Crystal, Symmetry, Case, Theory, Remark, Result, measured
strontium metatantalate, C2/m, "(010) slab, outermost layer SrTa2O6, subsurface SrTa2O6", r²SCAN, -, surface energy 1.0 J/m², -
C9H16ClCuNO8, P-1, -, r2SCAN+rVV10, -, elastic constant (C44) 5.6 GPa; elastic constant (C55) 3.5 GPa; elastic constant (C66) 8.5 GPa; elastic constant (C14) -6.6 GPa; elastic constant (C15) -0.1 GPa; elastic constant (C16) 3.6 GPa, -
La2Rh3PdSn4, P-4m2, -, r²SCAN, -, reflectance (450 nm) 38 %; reflectance (550 nm) 48 %; reflectance (633 nm) 46 %; reflectance (650 nm) 46 %, -
AgI3O8, Pnc2, "Cl at the O position (Cl(O)), Wyckoff site 4c, atomic coordinates 0.08, 0.25, 0.41", HSE06, -, transition level above valence band (+1/-1) 1.95 eV; transition level below conduction band (+1/-1) 1.78 eV, -
β-niobium hemicarbide, P-31m, 6 GPa, PBEsol, -, density of states within about 0.2 eV of the Fermi level 0.432 states/eV per atom, -
W2NCl8, P-1, -, r2SCAN+U+rVV10, -, bulk over shear modulus 1.62; longitudinal sound speed 2.56 km/s; transverse sound speed 1.49 km/s; mean sound speed 1.65 km/s; Debye temperature 170 K; minimum lattice thermal conductivity 0.37 W/(m K), -
cubic double perovskite strontium magnesium tungstate, -, -, GW (G₀W₀@r2SCAN), -, calculated least direct gap 4.99 eV; quasiparticle weight at valence top 0.76; quasiparticle weight at conduction bottom 0.81; calculated band gap with spin-orbit coupling 4.88 eV; calculated least direct gap with spin-orbit coupling 4.90 eV, "Sr2MgWO6 (I4/m): optical gap 3.6 eV (at room temperature, from the onset of optical absorption), band gap 3.6 eV (powder, diffuse reflectance)"
Ca2MgCu4Ge3, P-4m2, -, r²SCAN, -, formation energy -0.4 eV per atom, -
YbCrO3 orthochromite, -, "(001) slab, outermost layer 2 O, subsurface O, from the bulk band edges", r²SCAN, -, surface electron affinity 4.6 eV, -
lanthanum zirconium oxide, Cmc2_1, -, r²SCAN, -, strongest infrared line 260 cm-1; strongest infrared line's intensity 2116 km/mol; total infrared intensity 13818 km/mol; highest polar longitudinal frequency 771 cm-1, -
HfTe5, Cmcm, -, r2SCAN+rVV10, -, magnetic moment 0.0 μB per atom, -
amorphous As5Ge5Si5Te85, -, -, HSE06, a learned potential made the glass, calculated gap without tail states 1.288 eV, -
scandium(III) iodide, R-3, Li at an interstitial site (Li(i)), r2SCAN+rVV10 with HSE06 band edges, further charges may be stable, transition level above valence band (+1/0) 2.45 eV; transition level below conduction band (+1/0) 0.59 eV, -
SrZn2, P6_3/mmc, -, r²SCAN, -, mean Bader basin volume (Sr) 20.2 Å³; mean Bader basin volume (Zn) 23.3 Å³, -
Na2Mg2SbP, P4mm, -, r2SCAN shifted to the HSE06 gap, -, calculated onset above band gap 0.61 eV; onset of direct absorption at 10 per μm 3.02 eV; direct absorption at 589 nm 1.2 per μm; efficiency of an ideal solar cell 0.5 μm thick by direct absorption 22.9 %, -
C15H16O5, P-1, -, r2SCAN+rVV10, -, energy above hull 198 meV/atom; cohesive energy 4.95 eV/atom; density 1.45 g/cm³, -
R-3m PtCoO2(01-12) grown on F-43m GaN(110), -, -, r2SCAN+rVV10, -, shortest distance across 1.91 Å; interface dipole 0.323 eV, -
Fm-3m VH2(111) grown on I4_1md NbAs(001), -, -, r2SCAN+rVV10, -, shortest distance across 1.92 Å, -
"non-crystalline SiLaON (35.1 at.% Si, 2.2 at.% La, 40.7 at.% O and 21.9 at.% N)", -, -, r2SCAN+rVV10, a learned potential made the glass, Cahill-Pohl minimum thermal conductivity at 300 K 1.2 W/(m K); Cahill-Pohl minimum thermal conductivity at high temperature 1.5 W/(m K); longitudinal speed of sound 7.13 km/s; transverse speed of sound 4.08 km/s, -
Hf4SiGe3, Pm, -, WC, -, density of states within about 0.4 eV of the Fermi level 0.267 states/eV per atom, -
Ti5Ge4, Pnma, -, r²SCAN, -, nearest neighbours (Ti–Ge) 2.52 Å; nearest neighbours (Ge–Ge) 2.53 Å, -
C8H6CdCl2N4, Cmcm, n-type carriers, r2SCAN + spin-orbit coupling, -, Seebeck coefficient at 600 K (doping 1e+18 per cm³) -739 μV/K; Seebeck coefficient at 600 K (doping 1e+19 per cm³) -541 μV/K; Seebeck coefficient at 600 K (doping 1e+20 per cm³) -342 μV/K; Seebeck coefficient at 600 K (doping 1e+21 per cm³) -136 μV/K, -
Y2PdAu3Ge4, P-4m2, -, r²SCAN, -, "electrons per atom (filled shells, Y 4d) 2.0; band centre from the Fermi level (filled shells, Y 4d) -2.68 eV; electrons per atom (filled shells, Pd 4d) 9.3; band centre from the Fermi level (filled shells, Pd 4d) -3.38 eV; electrons per atom (filled shells, Au 5d) 9.5; band centre from the Fermi level (filled shells, Au 5d) -5.64 eV", -
NdBi2O4I, P4/mmm, -, r²SCAN, -, "rms displacement at 298 K (I, c) 0.131 Å; rms displacement at 298 K (I, perpendicular to c) 0.114 Å", -